Computed values

Task: estimate the DFT (r2SCAN) result for WFeP (Pnma).
Answer: states at the Fermi level 0.43 per eV per atom

Q: What does r2SCAN+rVV10 give for amorphous Ge–As–Se (27 at.% Ge, 38 at.% As and 35 at.% Se) (remark: a learned potential made the glass; its conductivities tend to be high)?
A: The Cahill-Pohl minimum thermal conductivity at 300 K is 0.34 W/(m K), the Cahill-Pohl minimum thermal conductivity at high temperature is 0.35 W/(m K), the longitudinal speed of sound is 2.66 km/s and the transverse speed of sound is 1.49 km/s.

Task: estimate the DFT (r2SCAN) result for LaRhC2 (Cc).
Answer: sunlight absorbed by an opaque piece 57 %, daylight through a 10 nm film 28 %, width of hyperbolic range 0.00 eV and mean interband ε2 from 800 to 2500 nm 6.9

Task: estimate the DFT (PBEsol) result for iron vanadate (FeVO4) (Cmmm) (remark: doubtful).
Answer: volume 9.1 Å³ per atom
As measured, FeVO4 (Cmcm) has a volume of 11.86 Å³/atom (diffraction).

Q: What does r2SCAN with HSE06 band edges give for the Ge(001)–PdCoO2 interface (remark: this method failed its lab check)?
A: The electron barrier is 0.48 eV and the hole barrier is 0.17 eV.

Task: estimate the DFT (r2SCAN) result for amorphous tungsten-silicon-nitrogen (50 at.% W, 20 at.% Si and 30 at.% N) (remark: a learned potential made the glass).
Answer: harmonic heat capacity (500 K) 0.224 J/(g K) and harmonic heat capacity (600 K) 0.230 J/(g K)

Task: estimate the r2SCAN+rVV10 with HSE06 band edges result for R-3m BaGeF6(01-12) grown on R-3m LaSb5O12(10-14).
Answer: valence offset (film less substrate) -3.58 eV and conduction offset (film less substrate) 0.266 eV

Q: What does r2SCAN+rVV10 give for CsPrTiS4 (P21/m)?
A: The mean electron effective mass is 2.10 electron masses.